PBEsol predicts that KYS₂ (R3̄m) has a lowest optical phonon at the zone centre (negative if imaginary) of 106.7 cm⁻¹, a mean linear thermal expansion coefficient at 300 K of 14.96 10⁻⁶/K, a thermal expansion coefficient across the c axis at 300 K of 11.81 10⁻⁶/K, a thermal expansion coefficient along the c axis at 300 K of 21.25 10⁻⁶/K, a mean Grüneisen parameter at 300 K of 1.357 and a heat capacity at constant pressure at 300 K of 95.08 J/(mol K).
PBEsol gives ScAuGe (F4̄3m) a lowest optical phonon at the zone centre (negative if imaginary) of 167.3 cm⁻¹, a mean linear thermal expansion coefficient at 300 K of 9.915 10⁻⁶/K, a mean Grüneisen parameter at 300 K of 1.645, a heat capacity at constant pressure at 300 K of 71.61 J/(mol K) and an entropy at 298.15 K of 104.04 J/(mol K).
PET-OMAD-S (machine-learned potential) gives CsCl-type RhGa a mean linear thermal expansion coefficient at 300 K of 12.85 10⁻⁶/K, a mean Grüneisen parameter at 300 K of 2.456, a heat capacity at constant pressure at 300 K of 48.70 J/(mol K) and an entropy at 298.15 K of 67.04 J/(mol K).
a learned potential, harmonic, on a structure that the potential relaxed and DFT didn't predicts that Mg₃B₅H₂₁ (Cc) has a zero-point energy by a learned potential of 202.7 meV per atom and a vibrational entropy at 298 K by a learned potential of 310 J/(mol K).
PET-OMAD-S (machine-learned potential) predicts that rock-salt NaF (Fm-3m) has a mean linear thermal expansion coefficient at 300 K of 35.05 10⁻⁶/K, a mean Grüneisen parameter at 300 K of 1.624, a heat capacity at constant pressure at 300 K of 47.72 J/(mol K) and an entropy at 298.15 K of 52.28 J/(mol K). When NaF (Fm-3m) is measured, the linear thermal expansion coefficient is 36 10⁻⁶/K (NaCl type), the Grüneisen parameter is 1.503 (rock salt, 300 K, from expansion, bulk modulus, heat capacity), the heat capacity is 46.82 J/(mol K) (single crystal, 298.15 K) and the standard entropy is 51.3 J/(mol K) (villiaumite).
harmonic phonons (r²SCAN+U, with PBEsol+U's Born charges) predicts that RbCoO₂ (I4̄2d) has a zero-point energy by r2SCAN+U of 47.9 meV per atom, a vibrational entropy at 298 K by r2SCAN+U of 117.6 J/(mol K) and a harmonic heat capacity at 298 K by r2SCAN+U of 84.4 J/(mol K).
PET-OMAD-S (machine-learned potential) gives TaHfC₂ (P3̄m1) a lowest optical phonon at the zone centre (negative if imaginary) of 85.68 cm⁻¹, a mean linear thermal expansion coefficient at 300 K of 5.762 10⁻⁶/K, a thermal expansion coefficient across the c axis at 300 K of 5.403 10⁻⁶/K, a thermal expansion coefficient along the c axis at 300 K of 6.479 10⁻⁶/K, a mean Grüneisen parameter at 300 K of 1.603 and a heat capacity at constant pressure at 300 K of 79.16 J/(mol K). Experimentally, TaHfC2 (alloy, Fm-3m) has a linear thermal expansion coefficient of 7.41 10⁻⁶/K (95.7% dense, 298 to 2273 K).
PET-MAD, harmonic, on a structure that the potential relaxed and DFT didn't predicts that PbTaO₄ (C2/c) has a ratio of the lowest phonon gap's upper edge to its lower (1 if there is no gap) by a learned potential of 1.03, a zero-point energy by a learned potential of 60.9 meV per atom and a vibrational entropy at 298 K by a learned potential of 139.2 J/(mol K).